We ran DFT-r2SCAN on Al2 In1 P3 (space group Cc) and found that its isochoric specific heat at 298 K is 0.485 J/(g K).
When neutral antisite Al on the Cu sublattice in Al4 Cu1 Ni2 Pt1 (space group Pmmm) (32-atom cell) is calculated with DFT-HSE06, the density of states within about 0.4 eV of the Fermi level is 0.218 states/eV per atom.
When Sc on Ba's site in Ba2ScO3F (space group I4mm) (site 2a at 0 0 0.28) is calculated with DFT-HSE06, the transition level above valence band (+1/0) is 4.13 eV and the transition level below conduction band (+1/0) is 0.91 eV.
Measurements on unstrained LaCuO2 (R-3m) find a volume of 18.10 Å³/atom (diffraction). When delafossite LaCuO2 (space group R-3m) (+2% uniaxial strain along [11-20]) is calculated with MACE-MPA-0 (machine-learned potential), the volume is 18.6 Å³/atom.
When F6 Ni1 Pd1 Zn1 (space group P-31c) is calculated with r2SCAN+U, the effective density of valence states at 300 K is 1.3e+20 per cm³, the distance to the next valence band of its spin is 0.00 eV and the distance to the valence top of the other spin is 0.29 eV.
When holes in As1 Bi3 S6 (space group P2_1/m) is calculated with HSE06+SOC, the Seebeck coefficient at 600 K (doping 1e+18 per cm³) is 682 μV/K, the Seebeck coefficient at 600 K (doping 1e+19 per cm³) is 486 μV/K, the Seebeck coefficient at 600 K (doping 1e+20 per cm³) is 288 μV/K and the Seebeck coefficient at 600 K (doping 1e+21 per cm³) is 98 μV/K.
When Bi2 S2 Se1 (space group R-3m) is calculated with TASK, the mean electron mass is 0.26 m_e.
When Ca2 Ir4 Si3 Ta1 (space group P-4m2) is calculated with DFT-r2SCAN, the energy of formation is -0.90 eV/atom.